DFT results

We ran MACE-MPA-0 (machine-learned potential) on chalcostibite CuSbS$_2$ (ε = -2.4% along [010], all other strain components zero) and found that its strain energy is 3.243 meV atom⁻¹ and its σ$_{uniaxial}$ (tensile > 0) is -2.066 GPa.

When Al vacancy in Ba2YAlSe5 [P-1] is calculated with HSE06, the (1+/1−) defect level above the top of the valence band is 1.01 eV, the (1+/1−) defect level below the bottom of the conduction band is 1.52 eV, the (1−/2−) defect level above the top of the valence band is 1.75 eV, the (1−/2−) defect level below the bottom of the conduction band is 0.79 eV, the (2−/3−) defect level above the top of the valence band is 1.87 eV and the (2−/3−) defect level below the bottom of the conduction band is 0.66 eV.

We ran r²SCAN on Sr$_2$AgGa [P4/mmm, #123] and found that its hyperbolic spectral bandwidth Δ(ħω) is 0.00 eV and its mean interband ε″ (800–2500 nm) is 23.

When AlGaN$_2$(010) [wurtzite (10-10)] covered by niobium diselenide (0001) is calculated with r2SCAN+rVV10 with HSE06 band edges (remark: this method failed a lab check: a barrier's change between two metals on one substrate), the Schottky barrier height for electrons is 2.58 eV and the Schottky barrier height for holes is 1.81 eV.

When Zn$_6$Ga$_5$Al [C2/m, #12] is calculated with r²SCAN, the unscreened intraband plasma energy is 9.84 eV, the minimum Drude plasma frequency over polarization directions is 7.56 eV, the energy of the lowest-lying plasmon is 13.56 eV, the negative of the ratio of the real to the imaginary part of the permittivity at 633 nm is 0.66, the percentage of solar radiation absorbed by an opaque slab is 17 % and the visible light transmittance of a 10 nm film is 9 %.

When Y$_2$Ni$_3$AgSi$_4$ [P$\bar{4}$m2, #115] is calculated with r²SCAN, the G is 72.5 GPa, the E is 185 GPa, the negative ratio of transverse to axial strain is 0.28, the density is 6.15 g/cc, the modulus of hydrostatic compression is 139 GPa and the universal anisotropy index A^U is 0.22.

We ran r²SCAN on Ti$_3$MoN$_4$ [Pm$\bar{3}$m, #221] and found that its atomic volume is 9.6 Å3/atom.

We ran r2SCAN+rVV10 with HSE06 band edges on a Se-on-Sb substitution in Ba$_2$AgSb [Fm$\bar{3}$m, #225] (at the chemical potential limit most favorable to the defect) and found that its formation energy at the VBM for charge state +1 is 0.64 eV and its formation energy at the VBM for charge state 0 is 1.11 eV.

We ran PBEsol on AgInC4N4 [P-43m] and found that its calculated band-gap energy is 4.06 eV.

When RbGeIO6 [P312] is calculated with r²SCAN, the ΔE$_{hull}$ is 19 meV atom⁻¹, the atomisation energy per atom is 3.70 eV/atom, the density is 4.48 g/cc and the formation energy with SOC is -1.139 eV/atom.

We ran r2SCAN with spin–orbit coupling on K2RbAs [Fm-3m, cubic] and found that its spin splitting of the valence band is 0.00 meV, its valence-band spin-splitting strength α$_v$ is 0.00 eV Å, its spin splitting Δ$_{CB}$ is 0.00 meV and its conduction-band spin-splitting coefficient α is 0.00 eV Å.

When rutile SnO$_2$ [P4$_2$/mnm, #136] (+1.2% (110) biaxial strain) is calculated with r²SCAN, the cell length a is 4.784 Å, the lattice parameter c is 3.246 Å, the density is 6.737 g/cc, the ⟨d$_{NN}$⟩ is 2.072 Å, the minimum first-shell coordination distance d$_{min}$ of O is 2.058 Å and the longest O bond length in the first coordination shell is 2.093 Å. Experiment gives unstrained SnO2 (rutile, P42/mnm) a = 4.737, c = 3.186 Å (low temperature). Experiment gives unstrained SnO2 (tetragonal, P42/mnm) a density of 6950 kg/m³ (293 K).

We ran r2SCAN+rVV10 on HgRuCl$_6$ [C2/m, #12] and found that its avg. spin mag. moment per Ru (own + induced) is 2 Bohr magnetons.

We ran r²SCAN on NiCuSn [P4$_2$/mmc, #131] and found that its abs. cross section per particle volume (small sphere in water, 400–700 nm) is 20 μm²/μm³ and its abs. cross section per particle volume (small sphere in water, 700–1350 nm) is 7.9 μm²/μm³.

We ran r²SCAN on the (10$\bar{1}$1) facet of hexagonal Laves phase WBe$_2$ (terminated by half a plane of W, with 2 Be beneath) and found that its vacuum work function is 4.44 eV.

When Sc4CoRh [C2/c] is calculated with r²SCAN, the closest Sc–Co contact distance is 2.61 Å and the closest Sc–Rh contact distance is 2.70 Å.

When Ba$_3$In$_2$MoO$_9$ [P$\bar{3}$m1, #164] is calculated with r²SCAN, the DOS effective mass m$_d$* of the conduction band is 8.9 mₑ, the conduction-band effective DOS at 300 K is 6.7e+20 cm⁻³, the spacing of the two lowest CBs is 0.08 eV, the m$_h$ is 2.9 mₑ, the hole DOS mass m$_{dh}$ is 6.5 mₑ and the effective valence band density of states (300 K) is 4.1e+20 cm⁻³.

We ran SOGGA on a neutral Co vacancy defect (site 1 of 2) in Mn$_4$RhCo$_3$ [I4/mmm, #139] (32-site supercell, all Δμ = 0 relative to the elemental phases) (remark: doubtful: it includes the strain energy of another functional's geometry) and found that its formation energy E$_f$ is 2.30 eV.

When ZrAuZn4 [P6/mmm] is calculated with r²SCAN, the color coordinate L* is 77, the a* is -1, the color parameter b* is 10 and the chroma C* is 10.

When Nb$_2$PtAl$_3$ [Cmmm, #65] is calculated with PBEsol, the lowest optical-branch frequency at the BZ center (negative for an imaginary mode) is 68.52 cm-1.

We ran HSE06 on the (001) facet of RuAsTe [P2$_1$/c, #14] (d$_{slab}$ = 5.9 Å) (remark: doubtful: it includes the strain energy of another functional's geometry) and found that its γ$_{surf}$ is 1.10 J m⁻².

We ran HSE06 on Ta$_2$VTe$_4$ [C2/m, #12] and found that its calculated band-gap energy is 0.00 eV.

We ran r²SCAN on Fe$_5$Zn$_3$ [Pmm2, #25] and found that its atomic volume is 12.5 Å3/atom.

When L21 HoCu2In is calculated with r²SCAN, the C11 is 144 GPa, the C12 is 75.0 GPa and the C44 is 55.3 GPa.

We ran r²SCAN on ZrTi2Nb6 [C2/m] and found that its density is 7.49 g/cc.

When SrZn$_4$Pd [P$\bar{6}$m2, #187] is calculated with r²SCAN, the formation energy per atom is -0.37 eV/atom.

When (La$_2$O$_3$)$_{0.493}$(TiO$_2$)$_{0.313}$(ZrO$_2$)$_{0.194}$ glass is calculated with r2SCAN with HSE06's shift (remark: a learned potential made the glass), the calculated optical band gap (Tauc) is 4.744 eV and the refractive index n at λ = 633 nm is 2.121.

We ran r2SCAN+U+rVV10 on CsHgNiCl$_6$ [C2, #5] and found that its formation energy per atom is -1.03 eV/atom.

We ran TPSS on B20 PtAl [P2$_1$3, #198] (ε = +3.6% along [111], all other strain components zero) and found that its calculated band-gap energy is 0.00 eV. Experimentally, unstrained PtAl (P213) has a band gap of 0 eV (a metal, no gap).

We ran HSE06 with spin–orbit coupling on n-type carriers in Al$_2$Se$_2$S [Imm2, #44] and found that its maximum S²σ/τ at 300 K is 7.0 ×10¹⁰ W/(m K² s), its maximum S²σ/τ at 600 K is 24 ×10¹⁰ W/(m K² s) and its maximum S²σ/τ at 900 K is 47 ×10¹⁰ W/(m K² s).

We ran r2SCAN+rVV10 on C10H10Cl2N2O2 [P21] and found that its formation energy per atom is -0.20 eV/atom.

We ran r²SCAN on Y$_4$SnN$_3$ [P6$_3$/mmc, #194] and found that its N 2p electron count per atom (filled states) is 4.1 and its centroid of the occupied N 2p PDOS (E$_F$ = 0) is -3.61 eV.